crystal & space group & system & theory & remark & result & experimental value \\
\hline
Tl2VCl4 & I4/mmm & - & r2SCAN+U+rVV10 & - & total magnetic moment per atom 0.00 μB/atom & - \\
cubic CoSe$_2$ & Pa-3 & - & r2SCAN & - & C$_{11}$ 163 GPa; C$_{12}$ 57.3 GPa; C$_{44}$ 57.8 GPa & - \\
potassium sodium cerium fluoride KNaCeF$_6$ & P-3 & - & r2SCAN & - & average volume of potassium atoms by Bader partitioning 18.3 Å³; average volume of sodium atoms by Bader partitioning 8.7 Å³; average volume of cerium atoms by Bader partitioning 13.9 Å³; average volume of fluorine atoms by Bader partitioning 14.3 Å³ & - \\
silver bismuth tin selenide AgBi$_2$SnSe$_5$ & Cmc2$_1$ & Sn-119 Mossbauer data & r2SCAN+rVV10 & - & tin isomer shift referenced to SnO$_2$ or CaSnO$_3$ 2.61 mm/s; Sn Mössbauer ΔE$_Q$ -0.02 mm/s; electric field gradient V$_{zz}$ at Sn 0.25 ×10²¹ V/m²; EFG asymmetry parameter η at the Sn site 0.65 & - \\
TaNb2MoW12 & Fmmm & at 8 GPa & BEEF-vdW & - & mean density of states in a window of roughly ±0.4 eV centred on E$_F$ 0.427 states/eV per atom & - \\
SrZn(CN$_2$)$_2$ & Cmcm & conduction-band electrons & HSE06 with spin–orbit coupling & - & Seebeck coefficient S at T = 300 K and doping concentration 1e+18 cm⁻³ -518 μV K⁻¹; Seebeck coefficient S at T = 300 K and doping concentration 1e+19 cm⁻³ -321 μV K⁻¹; Seebeck coefficient S at T = 300 K and doping concentration 1e+20 cm⁻³ -136 μV K⁻¹; Seebeck coefficient S at T = 300 K and doping concentration 1e+21 cm⁻³ -32 μV K⁻¹ & - \\
Au-Ag compound Au$_8$Ag$_3$ & C2/m & +1.5% biaxial strain in the (001) plane & PBEsol & doubtful: the k-mesh, or the interpolation on it, may be too coarse & mean density of states in a window of roughly ±0.4 eV centred on E$_F$ 0.269 states/eV per atom & - \\
yttrium silicide YSi$_2$ & P6/mmm & - & r2SCAN & - & mean Bader charge on yttrium atoms 1.63 e; mean Bader charge on silicon atoms -0.81 e & - \\
Mg-In-Ga compound MgIn$_2$Ga$_6$ & P6/mmm & - & r2SCAN & - & lightness (L*) 96; CIE a* 0.00; yellowness (b*) 0.00; CIELAB chroma 0.00 & - \\
ScSb$_3$Se$_4$TeS & Pm & - & vdW-DF-cx & - & computed E$_{gap}$ 0.24 eV & - \\
barium neodymium cobalt sulfide BaNd$_2$CoS$_5$ & I4/mcm & - & r2SCAN & without LO-TO splitting & highest-frequency Γ mode without LO–TO splitting 386 cm^-1 & - \\
Sc2CF2 & P-3m1 & P on C's site, in the growth that favours it most & r2SCAN+rVV10 with HSE06 band edges & further charges may be stable & defect formation energy at the valence band maximum (q = 0) 2.02 eV & - \\
Rb$_4$RhSbBr$_{12}$ & P4/mmm & - & r2SCAN+rVV10 & - & plasma frequency 0.65 eV; RMS Fermi velocity 1.65 ×10⁵ m/s; resistivity–mean free path product (ρλ) 210 ×10⁻¹⁶ Ω m²; smallest intraband plasma frequency 0.50 eV; maximum plasma frequency 0.72 eV; ρ$_{0λ}$ along the best axis 168 ×10⁻¹⁶ Ω m² & - \\
monoclinic Ga$_2$S$_3$ & Cc & +2.4% biaxial strain in the (001) plane & r2SCAN & without LO-TO splitting & highest-frequency Γ mode without LO–TO splitting 400 cm^-1 & unstrained Ga2S3 (Cc): highest zone-centre phonon 407 cm⁻¹ (powder, Raman scattering) \\
tetragonal YOF & - & - & r2SCAN & - & average high-frequency dielectric constant ε$_∞$ 3.18 & - \\
Ta-W-Cr compound Ta$_2$WCr & P4/mmm & - & r2SCAN & - & plasma frequency 6.02 eV; RMS Fermi velocity 5.37 ×10⁵ m/s; resistivity–mean free path product (ρλ) 7.85 ×10⁻¹⁶ Ω m²; smallest intraband plasma frequency 4.58 eV; maximum plasma frequency 6.62 eV; ρ$_{0λ}$ along the best axis 6.40 ×10⁻¹⁶ Ω m² & - \\
Pr$_3$AsS$_5$Cl$_2$ & Cc & - & r2SCAN & - & constant-volume specific heat capacity at 298 K 0.350 J/(g K) & - \\
barium palladium fluoride BaPdF$_4$ & I4/mcm & (112)-oriented surface, terminated by F over 2 F & r2SCAN & - & E − E$_{VBM}$ of occupied surface states 0.32 eV; unoccupied surface-state depth (E$_c$ − E$_{ss}$) 1.37 eV; mean of the two principal surface stresses (tension positive) 0.6 N/m & - \\
La-Fe-Ga compound LaFeGa$_5$ & P4/mmm & - & HSE06 & not the ground state; doubtful & formation energy per atom -0.17 eV atom⁻¹ & - \\
NbMoIr2 & P4/mmm & - & r2SCAN & metallic, and in good metals electrons carry most of the heat & K/G 2.07; v$_l$ 5.65 km/s; transverse speed of sound 3.07 km/s; average elastic wave velocity v$_m$ 3.42 km/s; Debye temperature 411 K; amorphous limit of the lattice thermal conductivity 1.1 W/mK & - \\
ordered In$_{0.25}$Ga$_{0.75}$Se & P6$_3$mc & at 300 K & r2SCAN+rVV10 & - & κ$_{ph}$ 11 W/mK; lattice thermal conductivity without isotope scattering 12 W/mK; polycrystalline lattice thermal conductivity (100 nm grain size) 6.1 W/mK; phonon thermal diffusivity D$_{ph}$ 7.3 mm²/s; volumetric specific heat at constant volume 1.53 MJ/(m³ K); heat-capacity-weighted anharmonic phonon linewidth as a percentage of frequency 0.77 & - \\
Cs2PbH4 & I4/mmm & - & HSE06 & - & ρ$_{calc}$ 4.605 g/cm³; mean nearest-neighbour distance 2.600 Å; a 4.673 Å; cell length c 15.75 Å; ⟨d⟩ from the Pb site to its 6 NNs 2.346 Å & - \\
chromium cobalt nickel nitride CrCo$_2$NiN & P4/mmm & - & SevenNet-l3i5 (machine-learned potential) & - & second-order elastic constant C$_{44}$ 34.51 GPa; ν$_H$ 0.378; aggregate compressional wave velocity V$_P$ 5.786 km/s; transverse acoustic velocity v$_T$ in polycrystalline form 2.566 km/s; Debye characteristic temperature from elastic data 396.8 K & - \\
Mo2ReS3Se3 & Cm & - & LDA & - & mean density of states in a window of roughly ±0.2 eV centred on E$_F$ 0.451 states/eV per atom & - \\